DFT results

Calculations on monoclinic Ba$_{6}$BiP$_{3}$ (space group P2$_{1}$/m, monoclinic) with r2SCAN and r2SCAN+rVV10 yield an electronic permittivity of 7.72, an ionic permittivity of 8.65, a refractive index of 2.78, a birefringence of 0.119, a reflectance below the gap of 0.222 and an electronic polarisability of 66.3 Å³ per formula unit.
With HSE06, we obtain for orthorhombic YAlO$_{3}$ (space group Imma, orthorhombic) an electronic permittivity of 3.79, a refractive index of 1.95, a birefringence of 0.055, a reflectance below the gap of 0.103 and an electronic polarisability of 5.82 Å³ per formula unit. Experiment gives YAlO3 (Pnma) a size of the birefringence of 0.017 (single crystal, at 589 nm). Experiment gives YAlO3 (orthorhombic distorted perovskite (Pbnm), Pnma) an electronic permittivity of 3.7 (single crystal, along c, 300 K, spectroscopic ellipsometry). Experiment gives YAlO3 (perovskite) a refractive index of 1.94 (emission peak 347 nm).
With r2SCAN and r2SCAN+rVV10, we obtain for orthorhombic Ca$_{3}$SbP (space group Pmmn, orthorhombic) an electronic permittivity of 8.23, an ionic permittivity of 25.0, a refractive index of 2.87, a birefringence of 0.091, a reflectance below the gap of 0.233 and an electronic polarisability of 24.1 Å³ per formula unit.
Calculations on atacamite-type Cd$_{2}$(OH)$_{3}$Cl with r2SCAN yield an electronic permittivity of 2.91, an ionic permittivity of 3.50, a refractive index of 1.71, a birefringence of 0.016, a reflectance below the gap of 0.068 and an electronic polarisability of 11.7 Å³ per formula unit.
With HSE06, we obtain for hexagonal Rb$_{2}$ThSi$_{3}$O$_{9}$ (space group P6$_{3}$/m, hexagonal) an electronic permittivity of 2.56, a refractive index of 1.60, a birefringence of 0.026, a reflectance below the gap of 0.053 and an electronic polarisability of 20.1 Å³ per formula unit.
With HSE06, we obtain for orthorhombic Ba$_{2}$NbSbO$_{6}$ (space group Pmmn, orthorhombic) an electronic permittivity of 4.47, a refractive index of 2.11, a birefringence of 0.208, a reflectance below the gap of 0.128 and an electronic polarisability of 20.8 Å³ per formula unit.
Calculations on hexagonal Rb$_{3}$W$_{2}$Cl$_{9}$ (space group P6$_{3}$/mmc, hexagonal) with r2SCAN+U+rVV10 and HSE06 yield an electronic permittivity of 3.11, an ionic permittivity of 2.90, a refractive index of 1.76, a birefringence of 0.150, a reflectance below the gap of 0.076 and an electronic polarisability of 37.3 Å³ per formula unit.
Calculations on rhombohedral Ca$_{6}$N$_{2}$Se$_{3}$ (space group R$\bar{3}$c, rhombohedral) with HSE06 yield an electronic permittivity of 5.19, a refractive index of 2.28, a birefringence of 0.028, a reflectance below the gap of 0.152 and an electronic polarisability of 33.4 Å³ per formula unit.
Calculations on thoreaulite (SnTa$_{2}$O$_{6}$) with r2SCAN yield an electronic permittivity of 5.58, an ionic permittivity of 53.8, a refractive index of 2.36, a birefringence of 0.191, a reflectance below the gap of 0.164 and an electronic polarisability of 16.8 Å³ per formula unit. Experiment gives it a refractive index of 2.418 (at 589 nm, middle principal value).
With r2SCANh, we obtain for pyrochlore Lu$_{2}$Pt$_{2}$O$_{7}$ an electronic permittivity of 5.91, a lowest optical vibration at Γ of 78 cm⁻¹ and a highest vibration at Γ, with the longitudinal shift of 737 cm⁻¹.
Calculations on cubic K$_{2}$Pt (space group Fm$\bar{3}$m, cubic) with r2SCAN yield an electronic permittivity of 4.61, an ionic permittivity of 3.11, a refractive index of 2.15, a birefringence of 0.000, a reflectance below the gap of 0.133 and an electronic polarisability of 14.0 Å³ per formula unit.
Calculations on fresnoite-type Ba$_{2}$VSi$_{2}$O$_{8}$ with HSE06 yield an electronic permittivity of 3.03, a refractive index of 1.74, a birefringence of 0.014, a reflectance below the gap of 0.073 and an electronic polarisability of 18.2 Å³ per formula unit.
With r2SCAN+U and HSE06, we obtain for rhombohedral CoFe$_{2}$(PO$_{4}$)$_{3}$ (space group R$\bar{3}$c, rhombohedral) an electronic permittivity of 4.14, an ionic permittivity of 8.70, a refractive index of 2.03, a birefringence of 0.115, a reflectance below the gap of 0.116 and an electronic polarisability of 25.9 Å³ per formula unit.
With r2SCAN and r2SCAN+rVV10, we obtain for SrCaSe2 (space group R-3m) an electronic permittivity of 4.92, an ionic permittivity of 5.58, a refractive index of 2.22, a birefringence of 0.001, a reflectance below the gap of 0.143 and an electronic polarisability of 15.2 Å³ per formula unit.
Calculations on orthorhombic MgFeTi$_{4}$O$_{10}$ (space group Amm2, orthorhombic) with HSE06 yield an electronic permittivity of 4.67, a refractive index of 2.16, a birefringence of 0.081, a reflectance below the gap of 0.135 and an electronic polarisability of 24.2 Å³ per formula unit.
With HSE06, we obtain for orthorhombic Ti$_{3}$RuO$_{8}$ (space group Immm, orthorhombic) an electronic permittivity of 6.80, a refractive index of 2.61, a birefringence of 0.176, a reflectance below the gap of 0.199 and an electronic polarisability of 19.8 Å³ per formula unit.